Computed values

formula, space group, case, functional, remark, result, measured
SnSe (tin selenide), "R3m, rhombohedral", -, DFT-r2SCAN, -, V/N 28 Å^3/atom, SnSe (Fm-3m): volume = 27.27 Å³/atom (diffraction)
Bi2BrICl4, -, sheet, HSE06@PBE, -, calculated band gap E_g 3.9 eV, -
willemite-II silicon nitride, -, -, DFT-PBE, -, ε_s 9, Si3N4 (amorphous): static permittivity = 7.5
C15 Ru2La, "Fd-3m, cubic", -, SCAN, -, V/N 19 Å^3/atom, volume = 19.49 Å³/atom (diffraction)
RuIrGeV, P4mm, -, DFT-PBEsol, -, directionally averaged resistivity–mean free path product 7.375 10⁻¹⁶ Ω m²; ρλ figure of merit for basal-plane transport 7.346 10⁻¹⁶ Ω m²; out-of-plane (c-axis) ρλ product 7.434 10⁻¹⁶ Ω m²; VRH Poisson's ratio 0.350; longitudinal wave velocity of the polycrystalline aggregate 5.419 km/s; transverse elastic wave velocity in the polycrystal 2.602 km/s, -
barium titanium niobium oxide Ba2TiNbO6, "P4/mmm, tetragonal", -1% axial strain in the [100] direction, DFT-PBE, -, calculated band gap E_g 0.0 eV, -
GaIn3P4 grown cation-first on Ga3InAs4 that is strained by +0.8%, -, -, PBE, positive if it keeps its carrier in the second material, conduction-band offset ΔE_c 0.415 eV, -
wurtzite manganese(II) oxide, -, -, DFT-HSE06, -, V/N 13 Å^3/atom, volume = 13.26 Å³/atom (diffraction)
Np2IrGa8, P4/mmm, -, DFT-r2SCAN, -, V/N 19 Å^3/atom, -
BSb (boron antimonide), "F-43m, cubic", -, AM05, -, ε_s 12, -
NbSSe, P63mc, "sheet, 2 layers", PBE+D3(BJ), -, cleaving energy 0.6 J/m^2, -
OsO2, P42/mnm, -1.5% biaxial strain in the (110) plane, DFT-PBEsol, -, resistivity ρ at 300 K 36 μΩ·cm, "unstrained OsO2 (P42/mnm): resistivity = 60 μΩ cm (single crystal, 300 K, approximate)"
hollandite Cr4KO8, -, -, r2SCAN+rVV10, -, G-modulus 56 GPa; Young's modulus (Y) 150 GPa, -
TiWAlC, P-6m2, -, DFT-PBEsol, -, lowest optical phonon frequency at Γ (imaginary shown as negative) 68.28 1/cm; ab-plane electron-phonon resistivity at 300 K 33.87 μΩ·cm; ρ_ph(300 K) along c 67.93 μΩ·cm; electronic mean free path ℓ at 300 K 3.686 nm, -
intermetallic Th2Rh, "I4/mcm, tetragonal", -, r2SCAN+rVV10, -, ρ_calc 12.35 g/cm^3; ΔE vs. competing phases 69 meV/atom; cohesive energy 6.70 eV atom⁻¹; density of states at the Fermi level 1.10 per eV per atom, -
ytterbium telluride YbTe2, "P4/nmm, tetragonal", -, r2SCAN+rVV10, -, calculated band gap E_g 0.0 eV, -
SnMg2P2Te, "P3, trigonal", -, r2SCANh, -, calculated minimum direct band gap 1.39 eV; ρ_calc 3.60 g/cm^3; ΔE vs. competing phases 78 meV/atom, -
LiCuZn2, P4/mmm, -, DFT-r2SCAN, -, V/N 13 Å^3/atom, -
Y3Si6N11, "P4bm, tetragonal", at 9 GPa, HSE06@PBE, -, calculated band gap E_g 4.4 eV, -
ordered AgCl0.5I0.5, "P4mm, tetragonal", -, PBE+D3(BJ), -, harmonic mean of the directional hole effective masses 0.796 m_0, -
Sr2Ag2In, P4/mbm, element: H, DFT-r2SCAN, -, mean binding energy of the H atoms taken up on filling 0.24 eV, -
double perovskite barium lutetium tantalate, -, -, DFT-HSE06, -, calculated band gap E_g 5.0 eV, -
CeMoBO6, P21/c, -, r2SCAN+U, -, calculated band gap E_g 1.5 eV, -
CsCuNpTe3, Cmcm, -, r2SCAN+rVV10, -, net magnetic moment μ 0.0 μ_B/atom, -
Zn2Ba2Sb3As, "I4mm, tetragonal", -, r2SCAN+rVV10, -, ΔH_f -0.8 eV atom⁻¹, -
Y2Co3Ir, R-3m, -, DFT-r2SCAN, -, net magnetic moment μ 0.0 μ_B/atom, -
intermetallic RhIr, "Fd-3m, cubic", -, DFT-r2SCAN, -, ρ_calc 17.55 g/cm^3; ΔE vs. competing phases 3 meV/atom; cohesive energy 6.31 eV atom⁻¹; density of states at the Fermi level 1.08 per eV per atom, -
B2 CoGa, Pm-3m, -, DFT-r2SCAN, -, solar absorptance of a flat surface 48 %; plasmonic quality factor −ε_1/ε_2 at 555 nm 0.00; R(555 nm) 47 %; light transmittance τ_v of a layer of thickness 10 nm under daylight illumination 30 %; reflectivity difference ΔR between polarisations at λ = 555 nm 4 points; ratio of the second-largest to the largest principal plasma energy 1, -
alpha-lithium oxide, -, -, DFT-PBEsol, -, "lowest optical phonon frequency at Γ (imaginary shown as negative) 447.0 1/cm; Tr(κ_L)/3 at 300 K 19.56 W m⁻¹ K⁻¹; isotopically pure lattice thermal conductivity κ_pure at 300 K, averaged over x, y and z 20.16 W m⁻¹ K⁻¹", -
intermetallic CaPt, "Cmcm, orthorhombic", -, DFT-r2SCAN, -, V/N 23 Å^3/atom, -
L12 Ir3Zr, "Pm-3m, cubic", "(001) biaxial strain, ε = +1.5%", DFT (LDA), -, calculated band gap E_g 0.0 eV, -
1T-TiSeS, -, -, "r2SCAN+rVV10, harmonic", -, "lowest zone-center optical phonon frequency from r2SCAN (imaginary modes shown as negative) 129 1/cm; r2SCAN maximum zone-center phonon frequency without the nonanalytic correction 360 1/cm; min. cell-doubling phonon freq. (r2SCAN, imaginary as negative) 26 1/cm; wavenumber of the largest-magnitude imaginary phonon at the r2SCAN level including dispersion interactions (negative by convention, 0 if none) 0 1/cm; max. phonon freq. (r2SCAN) 371 1/cm; average phonon frequency (r2SCAN) 194 1/cm", -